- Cs2K2Pt2B (cesium potassium platinum boride) [I4/mmm]: r2SCAN+rVV10 formation enthalpy -0.15 eV atom⁻¹
- FeBF5 [P4/n]: r2SCAN+U calculated smallest direct gap 3.97 eV
- Cs2YInBr6 (cesium yttrium indium bromide) [P21/c]: r2SCAN+rVV10 mass per unit volume 4.05 g cm⁻³, E_hull (compound itself excluded from the hull) 26 meV atom⁻¹, cohesive energy E_c 3.60 eV atom⁻¹
- BeNiF6 (beryllium nickel fluoride) [P-1]: r2SCAN+rVV10 mass per unit volume 3.64 g cm⁻³, cohesive energy E_c 4.07 eV atom⁻¹
- Rb3HgCl5 (rubidium mercury chloride) [Fm-3m]: r2SCAN+rVV10 cell volume per atom 39.6 Å^3/atom
- silica (SiO2) [I41/amd]: PBE0@PBE calculated minimum direct energy gap 9.699 eV [lab value: SiO2 (P42/mnm): optical gap = 8.75 eV (single crystal, 290 K, optical absorption threshold)]
- TaMo3 [Cmmm]: GGA-PBE D(E) averaged from about 0.2 eV below to about 0.2 eV above E_F 0.482 states/eV per atom, avg. Fermi velocity v_F 6.859 10⁵ m/s
- lithium nitridoferrate(II) (Li4FeN2) [Immm]: r²SCAN maximum local magnetic moment 2.98 Bohr magnetons, magnetisation μ_0M 0.53 T
- Zr2YB5H [R-3m]: r²SCAN cell volume per atom 10.7 Å^3/atom
- GeSi3O8 [C2]: r²SCAN clamped-ion permittivity ε_∞ computed with the r2SCAN functional 2.33
- zinc-blende aluminum antimonide, uniaxial strain ε = +0.75% along [111]: PBEsol on HSE06 bands + SOC direction-averaged μ_e at 300 K 315.6 cm² V⁻¹ s⁻¹, longitudinal electron mobility (parallel to stress, 300 K) 372.8 cm² V⁻¹ s⁻¹, electron mobility μ_e at 300 K averaged over directions normal to the stress axis 286.9 cm² V⁻¹ s⁻¹, orientation-averaged mobility of holes at 300 K 604.5 cm² V⁻¹ s⁻¹, hole mobility along the stress direction at 300 K 293.7 cm² V⁻¹ s⁻¹, average hole mobility perpendicular to the stress at 300 K 759.9 cm² V⁻¹ s⁻¹ [lab value: unstrained AlSb (F-43m): electron mobility = 200 cm²/(V s) (298 K); unstrained AlSb (cubic, F-43m): hole mobility = 420 cm²/(V s) (300 K)]
- Ba2TiPoO6 [Fm-3m]: r²SCAN calculated smallest direct gap 2.47 eV
- CuAuF5 (copper gold fluoride) [P-1]: r²SCAN formation enthalpy -1.47 eV atom⁻¹
- Ti8Co16Ga3Ge4C2 [I4/mmm], double counting: fixed, kelvin: 600: PBEsol+DMFT at 600 K with a fixed double counting, paramagnetic DMFT bandgap E_g in the PM phase 0.0 eV, DMFT mass enhancement 1.8
- K2WTcO6 [Fm-3m]: r2SCAN+rVV10 mass per unit volume 6.32 g cm⁻³, cohesive energy E_c 5.60 eV atom⁻¹, electronic density of states at the Fermi level N(E_F) 0.085 per eV per atom
- hcp osmium: r²SCAN bulk modulus B_0 431 GPa [lab value: bulk modulus = 373 GPa (hcp, 298 K, annealed)]